Simulation summary

Q: What does r²SCAN give for rhombohedral Cr2CAs (R-3m, #166)?
A: The heat of formation is -0.09 eV per atom.

Task: estimate the r²SCAN result for Sc2O3 (R-3).
Answer: G-modulus 87.0 GPa, Young modulus 219 GPa, transverse contraction ratio 0.26, mass density 3.72 g/cm³, bulk modulus of elasticity 147 GPa and universal elastic anisotropy index 0.35
Experimentally, Sc2O3 (Ia-3) has a shear modulus of 90.52 GPa (sonic resonance), a Poisson's ratio of 0.288 (polycrystal, 99.8% dense, ultrasonic pulse-echo), a density of 3.9 g/cm³ and a bulk modulus of 189 GPa (powder, equation of state). Experimentally, Sc2O3 (cubic, Ia-3) has a Young's modulus of 200 GPa.

Q: What does r²SCAN give for Fe3Co5 (Fmmm)?
A: The mean atoms-in-molecules (AIM) basin volume for Fe is 11.0 Å³ and the mean atoms-in-molecules (AIM) basin volume for Co is 11.5 Å³.

Task: estimate the HSE06 result for the (100) face of monoclinic Ca3Pd2Au7 (C2/m, #12) (9.0 Å slab).
Answer: electron work function 3.84 eV

Q: What does r²SCAN give for hexagonal Ce2Mn3Cu9As7 (P-6, #174)?
A: The maximum magnetic moment on an individual atom is 4.09 μ_B, the saturation magnetization is 0.00 T and the absolute DOS spin polarization at EF is 0.00 %.

Q: What does r²SCAN give for orthorhombic ZrMo2B4 (Immm, #71)?
A: The CIELAB lightness is 79, the redness (a*) is 3, the CIELAB b* (+ yellow, − blue) is 6 and the chroma C* is 7.

Q: What does r2SCAN+rVV10 give for orthorhombic Fr2NaAlP2 (Ibam, #72)?
A: The a-axis electron effective mass is 0.19 mₑ, the effective electron mass in the b direction is 0.20 mₑ and the electron effective mass along c is 0.20 mₑ.

Q: What does r²SCAN give for orthorhombic CaTi2O5 (Pbam, #55)?
A: The linear strain along a (%) per 1% increase in volume is 0.58, the axial strain εb (%) at a volume strain of 1% is 0.20 and the percent c-axis strain at 1% volumetric strain is 0.23.